Computed values

Calculations on GeMoO4 (C2/m) with r²SCAN yield a formation energy from the elements of -1.94 eV atom⁻¹.
Calculations on CmHPo (P-6m2, hexagonal) with HSE06 yield a calculated E_g^dir of 2.29 eV and a calculated E_g (with SOC) of 1.43 eV.
With r²SCAN, we obtain for CaPdO3 (Imma) a calculated E_g of 0.24 eV.
Calculations on V₃O₂(BO₃) (P2₁2₁2, orthorhombic) with r2SCAN+U yield an average Bader charge of V of 1.67 e, an average Bader charge of B of 2.41 e and an average Bader charge of O of -1.48 e.
With r²SCAN, we obtain for Mg₆SnO₈ (Fm-3m, cubic) a wavenumber of the lowest-lying optical phonon at the Brillouin zone centre (negative if imaginary) of 178.8 cm-1, an average high-frequency dielectric constant of 3.076, a directionally averaged long-wavelength refractive index of 1.754 and a n_e − n_o of 0.000.
Calculations on RbAuTe (P6₃/mmc, hexagonal) with r2SCAN+rVV10 yield a bulk modulus B_0 of 34 GPa.
Calculations on double perovskite Cs2NaFeCl6 (Fm-3m) with r2SCANh yield a Fe spin magnetic moment m_s of 4.09 μ_B. When it is measured, the ordered moment is 3.4 μB (for Fe, 1.5 K, neutron powder diffraction).
With r²SCAN, we obtain for Na₂PbTcF₈ (P2/m, monoclinic) a spacing between the uppermost valence band and the next one of like spin of 0.06 eV.
With r2SCAN+rVV10, we obtain for Pr₂O₂IBr (P4mm, tetragonal) a first-neighbor distance r(Pr–O) of 2.36 Å, a first-neighbor distance r(Pr–Br) of 3.27 Å and a first-neighbor distance r(Pr–I) of 3.45 Å.
Calculations on NaSi₆ (Cmcm, orthorhombic) with r²SCAN yield an imaginary dielectric function ε_2 (interband only) at 0.5 eV of 28, an imaginary dielectric function ε_2 (interband only) at 0.75 eV of 21, an imaginary dielectric function ε_2 (interband only) at 1 eV of 11, an imaginary dielectric function ε_2 (interband only) at 1.25 eV of 6.6, an imaginary dielectric function ε_2 (interband only) at 1.5 eV of 4.2 and an imaginary dielectric function ε_2 (interband only) at 2 eV of 3.9.
With HSE06 with spin–orbit coupling, we obtain for Ba₂TeSe₂ (I4/mmm, tetragonal) an intrinsic Seebeck coefficient at 900 K of -275 uV/K.
With r²SCAN, we obtain for SrZn₂Ga₂ (I4/mmm, tetragonal) a C11 of 108 GPa, a C12 of 15.8 GPa, a C13 of 45.7 GPa, a C33 of 96.5 GPa, a C44 of 40.4 GPa and a C66 of 33.1 GPa.
Calculations on a substitutional Ni impurity at the Bi site (Ni_Bi) in BaBi₂O₄ (C2/m, monoclinic) (4i site, fractional coordinates 0.43, 0, 0.74, growth regime where this defect forms most readily) with r2SCAN+rVV10 with HSE06 band edges yield an E_form (E_F at midgap) of 1.53 eV.
With r²SCAN, we obtain for LaNiAs₂ (Cmcm, orthorhombic) a bare plasma frequency ω_pl of 4.12 eV, an RMS Fermi velocity of 5.27 ×10⁵ m/s, an interconnect figure of merit ρλ of 17.3 ×10⁻¹⁶ Ω m², a minimum plasma frequency of 1.87 eV, a maximum plasma energy ħω_p of 5.72 eV and a ρ_0λ along the best axis of 9.88 ×10⁻¹⁶ Ω m².
With PBEsol+DMFT at 600 K with a fixed double counting, paramagnetic, we obtain for MnGa₃ (Pm-3m, cubic) (double counting: fixed, bands: pbesol, kelvin: 600) a gap in the paramagnetic DMFT spectral function of 0.0 eV, a largest persistent on-site moment along one axis in the paramagnetic DMFT solution of 3.30 μ_B and a largest equal-time local moment along one axis in DMFT of 3.46 μ_B.
With r²SCAN, we obtain for scheelite LuNbO4 (I41/a) (+1.6% biaxial strain in the (001) plane) (remark: doubtful) an orientationally averaged effective hole mass (harmonic average) of 2.120 m₀.
With r²SCAN, we obtain for SrCaPb (Pnma, orthorhombic) a bulk modulus B_0 of 30 GPa.
With r²SCAN, we obtain for AgP3O9 (C2221) a C11 of 96.3 GPa, a C12 of 58.3 GPa, a C13 of 19.1 GPa, a C22 of 116 GPa, a C23 of 19.2 GPa and a C33 of 134 GPa.
With r²SCAN, we obtain for GeSiB₅ (C2, monoclinic) a volume of 10.8 A^3/atom.
With r²SCAN, we obtain for recoil-free γ-ray resonance absorption by gold-197 in CaLaPtAu (F-43m, cubic) an electric quadrupole splitting at the gold nucleus of 0.00 mm/s.
With r²SCAN, we obtain for lithium tellurate (P4₁22, tetragonal) an ε_inf of 3.16, a phonon contribution to the static permittivity of 5.49, a refraction index of 1.78, a double refraction of 0.031, a sub-bandgap reflectance of 0.078 and a high-frequency polarizability α_∞ of 7.55 Å³ per formula unit.
With r²SCAN, we obtain for ordered ScSb₀.₅P₀.₅ (P6₃/mmc, hexagonal) a L* of 70, a CIE a* of 0.00, a CIE 1976 b* coordinate of -7 and a chroma in the CIE L*a*b* colour space of 7.
With r2SCAN+rVV10, we obtain for NdS₂(010) grown on NdSF(001), coincidence cell 2 a work of separation of 0.584 J m⁻², a closest atomic contact across the interface of 2.87 Å and a potential step due to the interface dipole of -0.546 eV.
Calculations on a two-dimensional structure of SrBi₂O₄ (R-3m, rhombohedral) (2 ML) with rVV10 yield a cleavage energy E_cl of 0.39 J m⁻².